First-principles data

compound  symmetry  system  observed  theory  remark  result
Pd8Re  No. 139  -  -  vdW-DF2  -  density of states N(E) averaged over approximately E_F ± 0.2 eV 1.268 states/eV per atom
Ti2GeAsTe2  P-4m2  on the lattice of Ti2SiAsTe2  -  DFT (r2SCAN)  -  density of states N(E) averaged over approximately E_F ± 0.2 eV 0.343 states/eV per atom
Ag2MoTa4W  No. 38  -  -  DFT-PBEsol  -  density of states N(E) averaged over approximately E_F ± 0.2 eV 0.772 states/eV per atom; Voigt–Reuss–Hill shear modulus 58.25 GPa; Hill-averaged Young's modulus 159.8 GPa; isotropic Poisson ratio (VRH) 0.372; aggregate compressional wave velocity V_P 4.364 km/s; transverse wave speed c_T in a polycrystalline solid 1.970 km/s
Co2VZn  No. 123  shear strain of +1.5% between the [110] and [001] directions  -  WC  -  density of states N(E) averaged over approximately E_F ± 0.2 eV 1.251 states/eV per atom; mean Fermi speed 1.591 10⁵ m/s
Co2NiSi3  -  (11-20) film, about 8 Å thick ({110} on the underlying cubic axes), with Mn for the outermost Co  -  r2SCAN-L  -  density of states N(E) averaged over approximately E_F ± 0.2 eV 0.639 states/eV per atom
In3Ir2  -  (0001) thin film, ~11 Å thick  -  DFT (r2SCAN)  -  density of states N(E) averaged over approximately E_F ± 0.2 eV 0.521 states/eV per atom
ordered WSi0.5Ge0.5  No. 10  -  -  DFT-PBEsol  -  density of states N(E) averaged over approximately E_F ± 0.2 eV 0.652 states/eV per atom; mean Fermi speed 6.692 10⁵ m/s; Voigt–Reuss–Hill shear modulus 69.03 GPa; Hill-averaged Young's modulus 187.2 GPa; directionally averaged bare plasma frequency 7.927 eV; ρ × λ (directional average) 6.060 10⁻¹⁶ Ω m²
GaTaTiW  No. 216  -  -  DFT-PBEsol  doubtful: the average over energy may be far from the value at the Fermi level itself, and can even change the other way  density of states N(E) averaged over approximately E_F ± 0.2 eV 0.394 states/eV per atom
AlBaCd  No. 139  -  -  DFT-PBEsol  -  density of states N(E) averaged over approximately E_F ± 0.2 eV 0.620 states/eV per atom; Voigt–Reuss–Hill shear modulus 16.90 GPa; Hill-averaged Young's modulus 41.38 GPa; elastic stiffness coefficient c11 62.18 GPa; elastic stiffness coefficient c12 2.61 GPa; elastic stiffness coefficient c13 17.38 GPa
Heusler CuRh2Sn  No. 225  -  -  rev-vdW-DF2  -  density of states N(E) averaged over approximately E_F ± 0.2 eV 0.457 states/eV per atom; mean Fermi speed 4.707 10⁵ m/s
L12 CrPt3  -  +0.75% equibiaxial strain in (001)  unstrained CrPt3 (Pm-3m): ordered moment 2.88 μB (for Cr, polarized neutron diffraction)  BEEF-vdW  -  density of states N(E) averaged over approximately E_F ± 0.2 eV 1.378 states/eV per atom; mean Fermi speed 2.728 10⁵ m/s; spin polarisation near the Fermi level 53.89 %; maximum local spin moment 2.913 Bohr magnetons; strain energy per atom 1.352 meV atom⁻¹; average of the two in-plane principal stresses (tension taken as positive) 1.810 GPa
GeNiY2  No. 11  (010) slab, t_film = 6.1 Å  -  r2SCAN+rVV10  -  density of states N(E) averaged over approximately E_F ± 0.2 eV 0.532 states/eV per atom